Computed values

| Crystal | Space group | experimental value | Theory | Remark | Result |
|---|---|---|---|---|---|
| OsIr₃Al₄ | Im-3m | - | r²SCAN, harmonic | - | ratio of the lowest phonon gap's upper edge to its lower (1 if there is no gap) by r2SCAN 1.5; zero-point energy by r2SCAN 44.2 meV per atom; vibrational entropy at 298 K by r2SCAN 208.0 J/(mol K) |
| K6Mg3As4S12 | I-43d | - | r²SCAN, quasi-harmonic to first order, at constant pressure, with the electrons' part, if any | - | heat capacity at constant pressure at 300 K by r2SCAN 575 J/(mol K) |
| η-Ti₃NiAl₂N | - | - | DFT-r2SCAN | - | vibrational entropy (50 K) 3.5 J/(mol K); vibrational entropy (100 K) 25.2 J/(mol K); vibrational entropy (200 K) 87.5 J/(mol K); vibrational entropy (298 K) 140.0 J/(mol K); vibrational entropy (600 K) 250.6 J/(mol K); vibrational entropy (1000 K) 336.7 J/(mol K) |
| (H3O)2ZrF6 | C2/c | - | r²SCAN+rVV10 | - | isochoric heat capacity (50 K) 34 J/(mol K); isochoric heat capacity (100 K) 90 J/(mol K); isochoric heat capacity (200 K) 168 J/(mol K); isochoric heat capacity (298 K) 212 J/(mol K); isochoric heat capacity (600 K) 274 J/(mol K); isochoric heat capacity (1000 K) 314 J/(mol K) |
| SrPtZn11 | C2/m | - | DFT-r2SCAN | - | energy above hull 70 meV/atom; cohesive energy 2.07 eV/atom; states at Fermi level 0.33 per eV per atom; unenhanced Sommerfeld coefficient 10.1 mJ/(mol K²); density 8.00 g/cm³; formation energy with spin-orbit coupling -0.241 eV/atom |
| SrPdCuAl₅ | Imm2 | - | DFT-r2SCAN | - | energy above hull 0.0 meV/atom; cohesive energy 3.96 eV/atom; states at Fermi level 0.25 per eV per atom; unenhanced Sommerfeld coefficient 4.80 mJ/(mol K²); density 4.43 g/cm³ |
| Y₁₁Fe₄Ga₉ | Cmmm | - | DFT-r2SCAN | - | energy above hull 183 meV/atom; cohesive energy 4.14 eV/atom; states at Fermi level 0.45 per eV per atom; unenhanced Sommerfeld coefficient 25.4 mJ/(mol K²); density 5.92 g/cm³ |
| PaTc₂Ga | P4/mmm | - | DFT-r2SCAN | - | energy above hull 20 meV/atom; cohesive energy 5.79 eV/atom; states at Fermi level 0.95 per eV per atom; unenhanced Sommerfeld coefficient 8.92 mJ/(mol K²); density 12.25 g/cm³; formation energy with spin-orbit coupling -0.385 eV/atom |
| B1 sodium hydride (NaH) | - | linear thermal expansion coefficient = 64 10⁻⁶/K (295 K, quoted from Handbook of Physical Quantities), heat capacity = 36.39 J/(mol K) (298 K), standard entropy = 40.02 J/(mol K) (298 K) | DFT (LDA) | doubtful | mean linear thermal expansion coefficient at 300 K 31.17 10⁻⁶/K; mean Grüneisen parameter at 300 K 1.202; heat capacity at constant pressure at 300 K 34.46 J/(mol K); entropy at 298.15 K 36.32 J/(mol K) |
| Ba₂Sc₂P₂O | I4/mmm | - | r²SCAN+rVV10 | - | energy above hull 0.0 meV/atom; cohesive energy 5.18 eV/atom; states at Fermi level 0.62 per eV per atom; unenhanced Sommerfeld coefficient 10.15 mJ/(mol K²); density 3.93 g/cm³ |
| MoCr2B4 | Immm | - | DFT-r2SCAN | - | energy above hull 22 meV/atom; cohesive energy 5.75 eV/atom; states at Fermi level 0.33 per eV per atom; unenhanced Sommerfeld coefficient 5.46 mJ/(mol K²); density 6.61 g/cm³ |
| Mg₂RhIn | P6₃/mmc | - | DFT-r2SCAN | - | energy above hull 26 meV/atom; cohesive energy 3.22 eV/atom; states at Fermi level 0.56 per eV per atom; unenhanced Sommerfeld coefficient 5.28 mJ/(mol K²); density 5.75 g/cm³ |
| CrMnAsF | Pmmn | - | PET-OMat, harmonic, at constant volume, on a structure that the potential relaxed and DFT didn't | - | harmonic heat capacity at 298 K by a learned potential 94.0 J/(mol K) |
| CoGeF₆ | R-3 | - | r²SCAN+U | - | isochoric heat capacity (50 K) 25.6 J/(mol K); isochoric heat capacity (100 K) 70.4 J/(mol K); isochoric heat capacity (200 K) 130.4 J/(mol K); isochoric heat capacity (298 K) 160.0 J/(mol K); isochoric heat capacity (600 K) 188.0 J/(mol K); isochoric heat capacity (1000 K) 195.2 J/(mol K) |
| Ti₂Ta₆W | P-3m1 | - | DFT-r2SCAN | - | energy above hull 45 meV/atom; cohesive energy 7.22 eV/atom; states at Fermi level 1.16 per eV per atom; unenhanced Sommerfeld coefficient 24.66 mJ/(mol K²); density 14.36 g/cm³; formation energy with spin-orbit coupling 0.012 eV/atom |
| Sr₂CaTeO₆ | R-3 | - | DFT-r2SCAN | - | isochoric heat capacity (50 K) 44 J/(mol K); isochoric heat capacity (100 K) 96 J/(mol K); isochoric heat capacity (200 K) 163 J/(mol K); isochoric heat capacity (298 K) 197 J/(mol K); isochoric heat capacity (600 K) 233 J/(mol K); isochoric heat capacity (1000 K) 243 J/(mol K) |
| Hf2TiNi4As4 | Pm | - | DFT-r2SCAN | - | energy above hull 24 meV/atom; cohesive energy 5.08 eV/atom; states at Fermi level 0.19 per eV per atom; unenhanced Sommerfeld coefficient 4.8 mJ/(mol K²); density 9.21 g/cm³; formation energy with spin-orbit coupling -0.762 eV/atom |
| LaCoGeSi | P2₁/m | - | DFT-r2SCAN | - | energy above hull 5 meV/atom; cohesive energy 5.01 eV/atom; states at Fermi level 0.44 per eV per atom; unenhanced Sommerfeld coefficient 4.16 mJ/(mol K²); density 6.70 g/cm³ |
| FeU₂S₅ | C2/c | - | DFT-r2SCAN | - | isochoric heat capacity (50 K) 52.8 J/(mol K); isochoric heat capacity (100 K) 116.0 J/(mol K); isochoric heat capacity (200 K) 169.6 J/(mol K); isochoric heat capacity (298 K) 184.8 J/(mol K); isochoric heat capacity (600 K) 196.0 J/(mol K); isochoric heat capacity (1000 K) 198.4 J/(mol K) |
| TiTa2Nb2B6 | Cmmm | - | DFT-r2SCAN | - | energy above hull 13 meV/atom; cohesive energy 7.34 eV/atom; states at Fermi level 0.20 per eV per atom; unenhanced Sommerfeld coefficient 5.2 mJ/(mol K²); density 9.43 g/cm³; formation energy with spin-orbit coupling -0.924 eV/atom |
| CdBeSe2 | Cm | - | DFT-r2SCAN | - | isochoric heat capacity (50 K) 30.0 J/(mol K); isochoric heat capacity (100 K) 56.4 J/(mol K); isochoric heat capacity (200 K) 80.0 J/(mol K); isochoric heat capacity (298 K) 89.2 J/(mol K); isochoric heat capacity (600 K) 96.8 J/(mol K); isochoric heat capacity (1000 K) 98.8 J/(mol K) |
| potassium ditellurite (K2Te2O5) | P2₁/c | - | DFT-r2SCAN | - | vibrational entropy (50 K) 29.7 J/(mol K); vibrational entropy (100 K) 86.4 J/(mol K); vibrational entropy (200 K) 180.9 J/(mol K); vibrational entropy (298 K) 250.2 J/(mol K); vibrational entropy (600 K) 390.6 J/(mol K); vibrational entropy (1000 K) 500.4 J/(mol K) |
| CoPaON | P4/mmm | - | DFT-r2SCAN | - | energy above hull 692 meV/atom; cohesive energy 6.26 eV/atom; states at Fermi level 0.55 per eV per atom; unenhanced Sommerfeld coefficient 5.20 mJ/(mol K²); density 10.4 g/cm³; formation energy with spin-orbit coupling -1.589 eV/atom |
| BaAgAu₂Sn | I-4m2 | - | DFT-r2SCAN | - | energy above hull 42 meV/atom; cohesive energy 3.53 eV/atom; states at Fermi level 0.42 per eV per atom; unenhanced Sommerfeld coefficient 4.90 mJ/(mol K²); density 9.96 g/cm³; formation energy with spin-orbit coupling -0.526 eV/atom |
| AcReH9 | P63/mmc | - | DFT-r2SCAN | - | energy above hull 0.0 meV/atom; cohesive energy 3.19 eV/atom; states at Fermi level 0.13 per eV per atom; unenhanced Sommerfeld coefficient 3.4 mJ/(mol K²); density 7.02 g/cm³; formation energy with spin-orbit coupling -0.265 eV/atom |
| anti-Th3P4-type Y₄Sb₃ | - | - | r²SCAN+rVV10 | - | vibrational entropy (50 K) 37.1 J/(mol K); vibrational entropy (100 K) 112.0 J/(mol K); vibrational entropy (200 K) 217.0 J/(mol K); vibrational entropy (298 K) 283.5 J/(mol K); vibrational entropy (600 K) 403.9 J/(mol K); vibrational entropy (1000 K) 492.1 J/(mol K) |
| Ba₂NiPt₃Sb₄ | P-4m2 | - | DFT-r2SCAN | - | energy above hull 22 meV/atom; cohesive energy 4.40 eV/atom; states at Fermi level 0.57 per eV per atom; unenhanced Sommerfeld coefficient 13.5 mJ/(mol K²); density 9.77 g/cm³; formation energy with spin-orbit coupling -0.787 eV/atom |
| La₅Fe₂Cu | I4/mcm | - | DFT-r2SCAN | - | energy above hull 142 meV/atom; cohesive energy 4.01 eV/atom; states at Fermi level 0.88 per eV per atom; unenhanced Sommerfeld coefficient 16.56 mJ/(mol K²); density 6.57 g/cm³ |
| Ba₂MgZn₃Sn₄ | P-4m2 | - | DFT-r2SCAN | - | energy above hull 8 meV/atom; cohesive energy 2.82 eV/atom; states at Fermi level 0.23 per eV per atom; unenhanced Sommerfeld coefficient 5.4 mJ/(mol K²); density 6.10 g/cm³; formation energy with spin-orbit coupling -0.497 eV/atom |
| Ba₂RhTaO₆ | Fm-3m | - | PET-OMAD-S (machine-learned potential) | - | lowest optical phonon at the zone centre (negative if imaginary) 121.0 cm⁻¹; mean linear thermal expansion coefficient at 300 K 7.796 10⁻⁶/K; mean Grüneisen parameter at 300 K 1.608; heat capacity at constant pressure at 300 K 203.5 J/(mol K); entropy at 298.15 K 225.3 J/(mol K) |
| Mg2Cd2Te3Se | C2 | - | r²SCAN+rVV10 | - | isochoric heat capacity (50 K) 86.4 J/(mol K); isochoric heat capacity (100 K) 142.4 J/(mol K); isochoric heat capacity (200 K) 180.0 J/(mol K); isochoric heat capacity (298 K) 190.4 J/(mol K); isochoric heat capacity (600 K) 196.8 J/(mol K); isochoric heat capacity (1000 K) 198.4 J/(mol K) |
| Ni3RhPt4 | I4/mmm | - | PBEsol+DMFT | - | electronic heat capacity coefficient γ 63.112 mJ/(mol K²) |